First-principles data

CuGaSTe in No. 9 was studied in r²SCAN, where its calculated E_gap equals 0.92 eV. Ga3P2Sb in P3m1 was studied in HSE06, where its calculated E_gap equals 0.52 eV. In the lab, Ga3P2Sb (alloy, F-43m) shows a band gap of 1.65 eV (film). Within r²SCAN, CaYCu2 in Fm-3m is found to have a calculated E_gap of 0.00 eV. Within r²SCAN+D3(BJ), C6H10Se6 in No. 5 (pressurized to 6 GPa) is found to have a calculated E_gap of 0.81 eV. CuFe2La5 in No. 140 was studied in r²SCAN, where its calculated E_gap equals 0.00 eV. CoNi3Pt2Si6 in No. 99 (+1% strain applied along the [110] axis) was studied in SG4, where its calculated E_gap equals 0.00 eV. NiRuTe4 in No. 14 was studied in HSE06, where its calculated E_gap equals 0.32 eV. Within HISS, nickel digermanide in No. 140 is found to have a calculated E_gap of 0.00 eV. Within DD-RSH-CAM with spin-orbit coupling, Cs4NbS3Sb in No. 160 is found to have a calculated E_gap of 2.60 eV. Within HSE06, AsInS3 in No. 8 is found to have a calculated E_gap of 1.54 eV. As4Cd7P12Si8Sn in No. 1 was studied in r²SCANh, where its calculated E_gap equals 0.22 eV. Within HSE06, Rh3SbTe in No. 26 is found to have a calculated E_gap of 0.00 eV. B4Ga3N4P3 in No. 160 was studied in vdW-DF-cx, where its calculated E_gap equals 0.00 eV. ErIr2Pt in No. 123 was studied in PBEsol (remark: 4f levels left out), where its calculated E_gap equals 0.00 eV. Within HSE06, F6IrRb2 in No. 164 is found to have a calculated E_gap of 2.14 eV. Within evGW@r²SCAN, AuAlSe2 in P42/m (on the lattice of AgAlSe2) is found to have a calculated E_gap of 4.62 eV.